DFT results

r2SCAN run on SnK2F4 (space group Fdd2, no. 43) finished: energy above hull = 58 meV/atom, cohesive energy = 3.93 eV/atom, density = 3.17 g/cm³, formation energy with spin-orbit coupling = -2.711 eV/atom
r²SCAN+rVV10 shifted to the HSE06 gap run on BiAtCl2 (space group C2/m, no. 12) finished: refractive index at 589 nm (at 38° from a) = 2.22, refractive index at 589 nm (along b) = 2.70, refractive index at 589 nm (at 47° from c) = 2.73
HSE06 + spin-orbit coupling run on GaCuBaF6 (space group C2, no. 5), holes (remark: The holes are so heavy that they may hop rather than move in bands, which the calculation assumes) finished: Seebeck coefficient at 300 K (doping 1e+18 per cm³) = 781 μV/K, Seebeck coefficient at 300 K (doping 1e+19 per cm³) = 583 μV/K, Seebeck coefficient at 300 K (doping 1e+20 per cm³) = 384 μV/K, Seebeck coefficient at 300 K (doping 1e+21 per cm³) = 183 μV/K
r2SCAN run on SrB2Se4 (space group P21/c) finished: gap slope with pressure = -43.4 meV/GPa, theoretical gap slope with log volume = 1.72 eV, theoretical least direct gap slope with log volume = 1.72 eV, hydrostatic bulk modulus = 39.6 GPa
r²SCAN with HSE06 band edges run on 4H-AlN, Al_i, growth conditions giving the lowest defect formation energy (remark: further charges may be stable) finished: formation energy with Fermi level in mid gap = 4.70 eV
r²SCAN+rVV10 run on SrLaPS (space group R3m), (11-20) surface, ending in SrLaPS over SrLaPS finished: filled surface states above valence top = 0.36 eV, tensile surface stress averaged over directions = 0.6 N/m
r²SCAN+U run on V2CuTe2O10 (space group P-1, no. 2) finished: volume = 11.9 Å³/atom
r2SCAN run on Rh3Sc2Si (space group P63/mmc, no. 194) finished: resistivity times mean free path along worst axis = 26.4 ×10⁻¹⁶ Ω m²
LAK run on Mg2GeSe4(101) slab (space group I-42m, no. 121), 15.7 Å slab finished: surface electron affinity = 3.99 eV
r2SCAN run on InGaZnO4 (space group P2/m), Mg on Zn's site next to a vacancy of Ga, an ordered alloy (remark: the host may rearrange around Mg_Zn–v_Ga(0); the host may rearrange around v_Ga(0); v_Ga can rearrange into a lower defect) finished: binding energy (positive if they attract) (Mg_Zn(0) + v_Ga(0) → Mg_Zn–v_Ga(0)) = 0.07 eV
r2SCAN run on Sn3La5 (space group P63/mcm, no. 193) finished: mean linear thermal expansion at 300 K = 9.8 ppm/K, fully quasi harmonic thermal expansion at 300 K = 10.2 ppm/K, mean Gruneisen parameter at 300 K = 1.15, thermal pressure at 300 K = 1.4 MPa/K, zero point swelling = 0.19 % of volume, volume at 300 K = 35.09 Å³/atom
r²SCAN+rVV10 run on CoTaTe5 (space group Cmcm) finished: plasma frequency = 2.85 eV, rms Fermi velocity = 4.52 ×10⁵ m/s, resistivity times mean free path = 28.3 ×10⁻¹⁶ Ω m², lowest plasma frequency = 1.98 eV, highest plasma frequency = 4.01 eV, resistivity times mean free path along best axis = 15.4 ×10⁻¹⁶ Ω m²
r2SCAN run on CaAs2O6 (space group P-31m, no. 162), temperature: 300 K finished: frequency below which heat is carried (50%) = 110 cm-1, frequency below which heat is carried (90%) = 291 cm-1
r²SCAN+rVV10 with HSE06 band edges run on Bi(0001)/Sb2Te3 monolayer (remark: this method failed a lab check: a barrier's change between two contacts, against spectra) finished: electron barrier = -0.237 eV, hole barrier = 0.971 eV
r²SCAN+rVV10 run on ZnLi2GeTe4 (space group I-4, no. 82) finished: lattice thermal conductivity in its best direction at 300 K by the Boltzmann equation in r2SCAN = 4.36 W/(m K)
r²SCAN+U+rVV10 run on CuRb2Br2Cl2 (space group Cmce, no. 64) finished: largest spin moment within a sphere = 0.54 μB, best other order less best altermagnet = -12 meV per magnetic atom
WC run on AgMgBa (space group I4/mmm, no. 139) finished: density of states within about 0.2 eV of the Fermi level = 0.736 states/eV per atom
r2SCAN run on Bi4Si3O12 (space group I-43d), neutral Bi vacancy, Bi-rich finished: formation energy = 8.33 eV
r2SCAN run on Sn3PdRh4Sr2 (space group P-4m2, no. 115) finished: colour CIELAB (L*) = 77, colour CIELAB (a*) = -1, colour CIELAB (b*) = 2, colour CIELAB (C*) = 3
r2SCAN run on hcp Co (space group P63/mmc, no. 194) finished: plasma frequency = 7.21 eV, rms Fermi velocity = 5.17 ×10⁵ m/s, resistivity times mean free path = 6.29 ×10⁻¹⁶ Ω m², lowest plasma frequency = 6.91 eV, highest plasma frequency = 7.78 eV, resistivity times mean free path along best axis = 4.79 ×10⁻¹⁶ Ω m²; vs measured: plasma energy = 3.97 eV (Drude fit by eye to infrared optical constants); Co (P63/mmc): product of resistivity and mean free path = 12.2 10⁻¹⁶ Ω m² (film, by Fuchs' model, Fuchs-Sondheimer fit of resistivity against thickness)
r2SCAN run on GaCo2Y5 (space group I4/mcm, no. 140) finished: nearest neighbours (Co–Co) = 2.24 Å, nearest neighbours (Y–Co) = 2.89 Å, nearest neighbours (Y–Ga) = 3.16 Å
r2SCAN run on Zn2Cr3N (space group P4132, no. 213) finished: shear modulus = 94.6 GPa, Young's modulus = 229 GPa, Poisson ratio = 0.21, density = 6.92 g/cm³, hydrostatic bulk modulus = 131 GPa, universal anisotropy index = 0.01
r2SCAN run on LiNaB2N2H10 (space group P-1, no. 2) finished: bulk modulus = 16 GPa
r2SCAN run on YAs3O9 (space group Cc, no. 9) (remark: signs depend on the cell's orientation) finished: electrons' part of the Pockels coefficient (r42) = -0.85 pm/V, electrons' part of the Pockels coefficient (r23) = -0.84 pm/V, electrons' part of the Pockels coefficient (r33) = 0.33 pm/V, electrons' part of the Pockels coefficient (r11) = -0.40 pm/V, electrons' part of the Pockels coefficient (r13) = 0.13 pm/V, electrons' part of the Pockels coefficient (r62) = 0.18 pm/V
HSE06 run on Ba2Sr2SbBiO (space group Cm), 2 + 2 superlattice finished: volume = 34.3 Å³/atom
OFR2 run on BaMg2Au2 (space group I4/mmm), Li substituting for Au, 1 in 10 (remark: doubtful: it includes the strain energy of another functional's geometry) finished: substitution energy = 1.50 eV
r²SCAN with HSE06 band edges run on Ca2BiO6As (space group Cmc21, no. 36), Sn_Bi finished: emission width at 300 K (hole capture at charge -1) = 0.63 eV
r2SCAN run on AgGaGeO4 (space group I-4) finished: strongest infrared line = 790 cm-1, strongest infrared line's intensity = 1117 km/mol, total infrared intensity = 3675 km/mol, highest polar longitudinal frequency = 850 cm-1
r2SCAN run on W3Ge2 (space group C2/m) finished: volume = 18.9 Å³/atom
PET-MAD-S 1.6 (machine-learned potential) run on In4Ga2P5As (space group P3m1) finished: bulk modulus = 66 GPa
G0W0 with spin-orbit coupling run on Hg2KCl5 (space group P21/m, no. 11) finished: theoretical band gap = 4.53 eV
r2SCAN run on MgSrO4 (space group C2, no. 5) finished: static dielectric constant = 8.5